DFT results

SevenNet-l3i5 (machine-learned potential) run on KB2AsO6 (space group R-3) finished: elastic constant C44 = 19.60 GPa, Poisson's ratio (Hill) = 0.244, longitudinal wave velocity of the polycrystalline aggregate = 6.097 km/s, aggregate shear-wave velocity VS = 3.547 km/s, Debye temperature ΘD from the average sound velocity = 512.6 K
r2SCAN meta-GGA run on MgCdZnO3 (space group P2/m), Ga(Zn) (site 2 of 2), with 12.5% gallium finished: computed largest gap near EF = 1.089 eV, computed electronic gap between occupied and empty levels = 0.000 eV
PET-OMat-S (machine-learned potential) run on LuYRu2Si2 (space group P4mm) finished: minimum optical phonon frequency ω_min at the Γ point (imaginary modes negative) = 95.62 cm-1
r2SCAN meta-GGA run on Sr2ZnSi3 (space group Fmmm) finished: plasma energy = 3.20 eV, vF,rms = 4.70 ×10⁵ m/s, resistivity–mean free path product (ρλ) = 24.1 ×10⁻¹⁶ Ω m², min. plasma freq. = 2.15 eV, maximum plasma frequency = 3.75 eV, electrical resistivity times electron mean free path (ρ·λ) for transport along the best axis = 18.8 ×10⁻¹⁶ Ω m²
r2SCAN meta-GGA run on ScPd3Al2 (space group P4/mmm) finished: volume-normalised absorption cross-section of a small spherical particle in water over 400–700 nm = 28 μm²/μm³, volume-normalised absorption cross-section of a small spherical particle in water over 700–1350 nm = 4.8 μm²/μm³
HSE06 hybrid DFT run on RbLiNb2O4 (space group P-3m1) finished: computed VBM–CBM gap = 1.68 eV
r2SCAN shifted to the HSE06 gap run on Cu2CdSiTeS3 (space group Cm) finished: refractive index n (λ → ∞) = 2.67, electronic contribution to the dielectric constant = 7.11, real part of the complex refractive index at 589 nm = 2.94, static electronic birefringence = 0.104, birefringence (λ = 589 nm) = 0.179, direct-transition absorption onset at α = 1 × 10⁴ cm⁻¹ = 1.92 eV
DFT-LDA run on ThCr2Si2-type LaCo2P2, Ni(Co), with 25% nickel (remark: doubtful: the smearing may have much effect on the result) finished: net magnetic moment of the simulation cell (spin only) = 0.009 Bohr magnetons, maximum site-projected spin moment = 0.003 Bohr magnetons
SG4 run on UMoC2 (space group Pnma), (001) surface plane, 5.5 Å thin film (remark: doubtful: it includes the strain energy of another functional's geometry) finished: surface energy σ = 3.39 J/m^2
HSE06 hybrid DFT run on CsLiCl2 (space group C2/c) finished: electronic contribution to the dielectric constant = 2.46, refraction index = 1.57, refractive index anisotropy (Δn) = 0.020, sub-bandgap reflectance = 0.049, optical polarizability = 9.02 Å³ per formula unit
r2SCAN+rVV10 run on CsAgPuTe3 (space group Cmcm) finished: dNN(Ag–Te) = 2.76 Å, dNN(Pu–Te) = 3.06 Å, dNN(Cs–Te) = 3.80 Å
r2SCAN+rVV10 with HSE06 band edges run on MgZnSe2 (space group Pmn21), Zn on Se's site, site 2a at 0 0.38 0.26, in the growth that favours it most finished: formation energy at the VBM for charge state -2 = 8.70 eV
r2SCAN+rVV10 run on BaIn2Te4 (space group P4/nbm), at 300 kelvin finished: median MFP of heat-carrying phonons = 36 nm, v_median of heat-carrying phonons = 1.4 km/s, median τ of heat-carrying phonons = 23 ps
PET-MAD-S 1.6 (machine-learned potential) run on RhPd8 (space group I4/mmm), neutral Pd vacancy (next to 11 Pd and 1 Rh), 27-atom cell, Rh-rich finished: formation energy E_f = 1.64 eV
r2SCAN+U+rVV10 run on ScVO3 (space group Ibca) finished: density = 4.32 g/cm3, decomposition energy (negative if stable) = 13 meV atom⁻¹
mTASK run on K2TeBr6 (space group I4/m) finished: computed Eg (direct) = 3.332 eV
r2SCAN meta-GGA run on CsTcO4 (space group Pnma) finished: Bader partial charge averaged over Cs sites = 0.93 e, Bader partial charge averaged over Tc sites = 2.59 e, Bader partial charge averaged over O sites = -0.88 e
r2SCAN meta-GGA run on RhAl4Ge (space group I41/amd) finished: unscreened free-carrier plasma energy ħω_p = 4.99 eV, lowest of the three principal unscreened plasma energies = 4.91 eV, lowest plasmon energy = 16.59 eV, solar absorptance αs (opaque) = 46 %, visible transmittance T_vis at a film thickness of 10 nm = 21 %, hyperbolic bandwidth = 0.00 eV
HSE06 hybrid DFT run on BaPdWO6 (space group P312), (11-20) surface plane, O-terminated, with O beneath, from the bulk band edges finished: CBM depth below vacuum = 4.61 eV
r2SCAN+SOC run on Rh3PtAl4 (space group P4/mmm), Pt(Al)^{×} (next to 8 Rh), 32 atoms/cell finished: mean density of states in a window of roughly ±0.4 eV centred on EF = 0.385 states/eV per atom
r2SCAN meta-GGA run on Hf6CoAs2 (space group P-62m) finished: C11 = 255 GPa, C12 = 97.4 GPa, C13 = 93.6 GPa, C33 = 237 GPa, C44 = 106 GPa
r2SCAN meta-GGA run on Mn2FeNi (space group P4mm) finished: heat of formation = -0.09 eV atom⁻¹
r2SCAN meta-GGA run on Pd5InP (space group P4/mmm) finished: Pd phonon band center = 139 cm-1, In phonon band center = 126 cm-1, P phonon band center = 283 cm-1
r2SCAN+rVV10 run on CoGeS4 (space group P1), spin polarization neglected finished: computed VBM–CBM gap = 0.00 eV
r2SCAN meta-GGA run on tetragonal MoO2, shear strain of +2.4% between the [110] and [001] directions finished: net spin moment = 0.67 μB per atom
r2SCAN meta-GGA run on Mn4AsP3 (space group Pmm2) finished: dNN(Mn–P) = 2.41 Å, dNN(Mn–As) = 2.52 Å
r2SCAN+rVV10 run on LiAu3TiTe4 (space group P-43m) finished: electron effective mass = 3.50 m_0
r2SCAN with HSE06 band edges run on MgAl2TiO6 (space group R3), Mg on Al's site, site 3a at 0 0 0.71 (remark: further charges may be stable) finished: no-phonon line energy for electron trapping by the defect in charge state 0 = 3.99 eV, Franck-Condon shift dFC for capture of an electron by a center of charge 0 = 1.21 eV, mean phonon energy Eph for capture of an electron by the 0 charge state = 66 meV, S (Huang–Rhys, lower bound) for e⁻ capture at q = 0 = 18.3, classical barrier for nonradiative electron capture in the 0 charge state = 1.58 eV, luminescence band maximum for radiative capture of an electron by the defect with charge 0 = 2.77 eV
r2SCAN meta-GGA run on BaZr4(PO4)6 (space group R-3) finished: distance to the convex hull = 0.0 meV atom⁻¹, E_coh per atom = 6.27 eV atom⁻¹, density = 3.40 g/cm3
r2SCAN+rVV10 run on BaHBr (space group P4/nmm), at 600 kelvin finished: intragrain lattice thermal conductivity along a for a grain size of 100 nm = 1.5 W/(m K), intragranular κ_lat along the b axis (grain size 100 nm) = 1.5 W/(m K), κL ∥ c (within one 100 nm grain) = 1.0 W/(m K)
HSE06 hybrid DFT run on strontium feldspar (SrAl2Si2O8), O 1s core level finished: core-level-to-VBM binding energy difference = 527.43 eV
r2SCAN meta-GGA run on tetragonal zircon BiVO4 (space group I41/amd), temperature: 300 finished: r2SCAN BTE lattice thermal conductivity along c at room temperature = 2.50 W/(m K) [lab value: BiVO4 (C2/c): thermal conductivity 1.74 W/(m K) (polycrystal, 96% dense, 295 K, laser flash diffusivity with DSC heat capacity)]